Calculated properties

Compound  Space group  System  Functional  Remark  Result  experiment
La3AsP2  I4/mmm  -  r²SCAN+rVV10  -  La 5d partial density of states at the Fermi level per eV per La atom 0.012; La 4f partial density of states at the Fermi level per eV per La atom 0.005; As 4s partial density of states at the Fermi level per eV per As atom 0.00; As 4p partial density of states at the Fermi level per eV per As atom 0.031; P 3p partial density of states at the Fermi level per eV per P atom 0.016  -
Mn22AlC6  Fm-3m  -  DFT-r2SCAN  -  average QTAIM charge of Mn 0.35 e; average QTAIM charge of Al 1.30 e; average QTAIM charge of C -1.50 e  -
CdC7H2O6·3H2O  P1  -  DFT-HSE06  -  calculated smallest valence-to-conduction band separation at the same k-point 4.47 eV; calculated fundamental gap including spin–orbit effects 4.35 eV  -
LaRuSiN  P4/nmm  -  DFT-r2SCAN  metallic, and in good metals electrons carry most of the heat  B/G 2.36; longitudinal speed of sound 5.94 km s⁻¹; shear wave velocity 3.09 km s⁻¹; mean acoustic wave velocity 3.46 km s⁻¹; T_D 404 K; minimal lattice thermal conductivity (k_min) 1.0 W/(m K)  -
barite-type SrSO4  -  on the r2SCAN structure  r²SCAN with independent particles and G0W0's gap, at long wavelengths  -  optical index n 1.60; refractive index anisotropy (Δn) 0.0177  refractive index = 1.622 (celestine), size of the birefringence = 0.009 (celestine, at 589 nm, gamma minus alpha)
TaVCSe2  P3m1  -  r²SCAN+rVV10  -  formation energy -0.82 eV atom⁻¹  -
TiReTcTe  P4/nmm  -  DFT-HSE06  -  calculated band gap E_g 0.00 eV  -
Nb2VFe3  R-3m  -  DFT-r2SCAN  -  4d-projected electron count per Nb site in the occupied bands 4.4; occupied Nb 4d band centre relative to E_F -2.14 eV; 3d-projected electron count per V site in the occupied bands 4.0; occupied V 3d band centre relative to E_F -1.89 eV; 3d-projected electron count per Fe site in the occupied bands 6.7; occupied Fe 3d band centre relative to E_F -2.67 eV  -
TbCo2Si2  I4/mmm  -  DFT-r2SCAN  -  interband part of Im ε(ω) at a photon energy of 3 eV 12; interband part of Im ε(ω) at a photon energy of 5 eV 7.2  -
Pt3Zn4  R-3m  -  DFT-r2SCAN  -  compression modulus 155 GPa  -
BN  F-43m  -  DFT-r2SCAN  -  compression modulus 389 GPa  bulk modulus = 400 GPa (zinc blende, Brillouin scattering)
InGa2TeSe2  -  atomically thin sheet, +2% uniaxial strain in its plane, at right angles to a shortest lattice vector  DFT-PBEsol  -  hole effective mass m_h* harmonically averaged over directions 0.222 m_0; E_strained − E_unstrained 2.157 meV atom⁻¹; σ_2D (uniaxial, tensile positive) 1.100 N/m  -
Sr2SnBiP  P2_1/m  -  r²SCAN+rVV10  -  E_above_hull 54 meV atom⁻¹; E_coh per atom 3.58 eV atom⁻¹; density 5.23 g/cm3; E_form (SOC) -0.884 eV atom⁻¹  -
Sr2Ag2In3  C2/m  -  DFT-r2SCAN  -  worst-axis resistivity scaling figure of merit ρ_0 × λ 29.4 ×10⁻¹⁶ Ω m²  -
CuTeBrCl4  C2  -  r²SCAN+U+rVV10  -  compression modulus 19 GPa  -
AcAg2BS4  I222  -1.2% uniaxial strain along [100]  DFT-r2SCAN  -  E_strained − E_unstrained 0.658 meV atom⁻¹; uniaxial stress (+ tensile, − compressive) -0.880 GPa  -
RaCa2MgSi2O8  P-3  -  DFT-r2SCAN  -  E_above_hull 0.0 meV atom⁻¹; E_coh per atom 6.05 eV atom⁻¹; density 4.83 g/cm3; E_form (SOC) -3.235 eV atom⁻¹  -
BiSeBr  P6_3mc  +2.25% biaxial strain in the (0001) plane  r²SCAN+D3(BJ)  -  E_strained − E_unstrained 6.361 meV atom⁻¹; ⟨σ_∥⟩ (tension positive) 1.394 GPa  -
normal spinel MgIn2O4(110) surface  -  half a plane of InO2 termination above MgInO2, from the bulk band edges  DFT-r2SCAN  -  surface EA 4.37 eV  -
La4PdGa  C2/c  -  DFT-r2SCAN  -  distance between the nearest lanthanum and palladium atoms 2.93 Å; distance between the nearest lanthanum and gallium atoms 3.23 Å  -
AlCrV2O6  R3  -  DFT-HSE06  -  calculated smallest valence-to-conduction band separation at the same k-point 2.63 eV  -
Co2Al5  P6_3/mmc  -  DFT (LDA)  -  a 7.540 Å; lattice parameter c 7.447 Å  a = 7.671, c = 7.62 Å (hexagonal)
KLiS  P4/nmm  -  DFT-PBEsol  -  Hill shear modulus 19.12 GPa; Young's modulus (Voigt–Reuss–Hill average) 47.45 GPa; C11 61.87 GPa; C12 12.30 GPa; C13 20.37 GPa; C33 45.82 GPa  -
Fr2NiBr5  I4mm  -  r²SCAN+U+rVV10  -  3d-projected electron count per Ni site in the occupied bands 8.3; VBM-referenced center of mass of the occupied Ni 3d partial DOS -3.49 eV; 4p-projected electron count per Br site in the occupied bands 5.5; VBM-referenced center of mass of the occupied Br 4p partial DOS -1.43 eV  -